DFT results

## InGa$_{4}$Sb$_{5}$ (space group R3m, #160), 600 K
r2SCAN+rVV10 results
lattice thermal conductivity within one 100 nm grain (a): 4.2 W/(m K)
lattice thermal conductivity within one 100 nm grain (b): 4.2 W/(m K)
lattice thermal conductivity within one 100 nm grain (c): 2.2 W/(m K)

## InFeB2O6 (space group R-3), Pb substituting for In, 1 in 4
r²SCAN results
remark: not the ground state
net spin moment of the cell: 19 μB
largest spin moment on one atom: 4.120 μB

## Ba$_{2}$Pd$_{6}$GaBi (space group C2/m, #12)
r²SCAN results
volume: 23.6 Å³/atom

## antiperovskite Ca3SnO (space group Pm-3m)
AM05+SOC results
volume: 22.0 Å³/atom
experiment: volume = 22.59 Å³/atom (diffraction)

## Cs7Au5O2 (space group Immm), holes
r2SCAN + spin-orbit coupling results
remark: The undoped crystal's own electrons and holes change the coefficient by 10 μV/K or more up to 10¹⁹ per cm³ at 900 K, and the second set's often at heavier doping and lower temperature too. Those values, of which some even have their sign reversed, hang on the gap, and on giving electrons and holes the same relaxation time. r2SCAN usually makes a gap too narrow. HSE06 gives these bands a gap of 1.71 eV
Seebeck coefficient at 300 K (doping 1e+18 per cm³): 630 μV/K
Seebeck coefficient at 300 K (doping 1e+19 per cm³): 431 μV/K
Seebeck coefficient at 300 K (doping 1e+20 per cm³): 233 μV/K
Seebeck coefficient at 300 K (doping 1e+21 per cm³): 38 μV/K

## VPN$_{3}$ (space group Amm2, #38)
r²SCAN results
net moment: 0.18 μB/atom

## (11-20) AgIn$_{3}$ surface (space group P-6m2, #187), 9.7 Å slab
PBEsol+D3(BJ) results
remark: doubtful: the cells may differ in a second way, such as a distortion that only some of them made, so their differences needn't come from the stated change
work function: 4.02 eV

## Ag$_{2}$HgGeS$_{2}$Se$_{2}$ (space group C2, #5)
HSE results
calculated widest gap near the Fermi level: 0.951 eV
calculated gap between filled and empty levels: 0.951 eV

## Zn$_{4}$Se$_{3}$S (space group R3m, #160), nickel substituting for zinc, on the 3a site, fractional coordinates 0, 0, 0.25
r2SCAN with HSE06 band edges results
unpaired electrons (charge +1): 3
unpaired electrons (charge 0): 2
unpaired electrons (charge -1): 1

## In$_{3}$AlAs$_{4}$ (space group P-43m, #215)
r2SCAN+rVV10 results
field gradient Vzz (In): 3.11 ×10²¹ V/m²
field gradient's asymmetry (In): 0.00
quadrupole coupling size (In): 58.1 MHz
highest NQR line (In): 9.69 MHz
field gradient Vzz (Al): 0.00 ×10²¹ V/m²
field gradient Vzz (As): -2.10 ×10²¹ V/m²

## SnSiSe$_{3}$ (space group P2$_{1}$/c, #14), antisite selenium on the silicon sublattice, at the chemical potential limit most favorable to the defect
r2SCAN+rVV10 with HSE06 band edges results
remark: further charges may be stable
formation energy with Fermi level at valence band top (charge +2): 1.63 eV
formation energy with Fermi level at valence band top (charge 0): 2.43 eV
formation energy with Fermi level at valence band top (charge -1): 3.30 eV
formation energy with Fermi level at valence band top (charge -2): 4.39 eV
formation energy with Fermi level at valence band top (charge -3): 5.66 eV
formation energy with Fermi level at valence band top (charge -4): 7.00 eV

## Im-3m Fe(100) on R-3m CuCrO2(1-102)
r2SCAN+rVV10 with HSE06 band edges results
remark: this method failed a lab check: a barrier's change between two metals on one substrate
electron barrier: 1.23 eV
hole barrier: 2.03 eV

## MgSiPSb (space group I2$_{1}$2$_{1}$2$_{1}$, #24), cell parameters taken from MgSiPAs
MACE-MPA-0+D3(BJ) (machine-learned potential) results
lowest optical phonon at the zone centre (negative if imaginary): 42.76 cm⁻¹

## CsPH (space group P1, #1)
r2SCAN+rVV10 results
hole mass (at 17° from b): 1.7 m_e
hole mass (at 14° from [1−11]): 4.9 m_e
hole mass (at 20° from [10−1]): 16 m_e

## I4/mmm In(101) on P63/mmc BN(0001)
r2SCAN+rVV10 with HSE06 band edges results
remark: this method failed a lab check: a barrier's change between two metals on one substrate
electron barrier: 2.46 eV
hole barrier: 3.05 eV

## GeSiS$_{4}$ (space group I-4, #82), dysprosium substituting for germanium
r2SCAN with HSE06 band edges results
remark: further charges may be stable
zero phonon line (electron capture at charge 0): 2.67 eV
relaxation energy (electron capture at charge 0): 1.39 eV
emission peak if radiative (electron capture at charge 0): 1.28 eV
emission width at 300 K (electron capture at charge 0): 0.66 eV

## LiBaP (space group P63/mmc)
r2SCAN+rVV10 results
energy of formation: -1.12 eV/atom

## LiY$_{2}$Ti$_{2}$O$_{5}$S$_{2}$ (space group Immm, #71)
r²SCAN results
rms displacement at 298 K (Li, a): 0.222 Å
rms displacement at 298 K (Li, b): 0.086 Å
rms displacement at 298 K (Li, c): 0.104 Å
rms displacement at 298 K (Y, a): 0.069 Å
rms displacement at 298 K (Y, b): 0.067 Å
rms displacement at 298 K (Y, c): 0.081 Å

## GdRhTe (space group F-43m, #216), temperature: 300
HSE results
remark: without scattering by spins, k-mesh untested
lattice thermal conductivity in its best direction at 300 K by the Boltzmann equation in HSE06: 6.02 W/(m K)
mean lattice thermal conductivity with one isotope of each element at 300 K by the Boltzmann equation in HSE06: 6.16 W/(m K)
lattice thermal conductivity along a at 300 K by the Boltzmann equation in HSE06: 6.02 W/(m K)
lattice thermal conductivity along b at 300 K by the Boltzmann equation in HSE06: 6.02 W/(m K)
lattice thermal conductivity along c at 300 K by the Boltzmann equation in HSE06: 6.02 W/(m K)

## (110) CrMnAl$_{2}$ surface (space group P4mm, #99), 8.2 Å slab
vdW-DF2 results
density of states within about 0.2 eV of the Fermi level: 0.542 states/eV per atom

## Cu$_{2}$HfTe$_{3}$ (space group C2/m, #12)
r²SCAN results
rms displacement at 298 K (Te, a): 0.096 Å
rms displacement at 298 K (Te, b): 0.095 Å
rms displacement at 298 K (Te, c): 0.093 Å

## Ti$_{2}$ZnN (space group P6$_{3}$/mmc, #194)
GGA-PBEsol results
shear modulus: 99 GPa
Young's modulus: 244 GPa

## ZnAsTe (space group Pmn2$_{1}$, #31), cell parameters taken from CoAsTe
HSE results
density of states within about 0.2 eV of the Fermi level: 0.347 states/eV per atom

## Fe$_{2}$Se$_{3}$S (space group Pm, #6)
r²SCAN results
bulk modulus: 131 GPa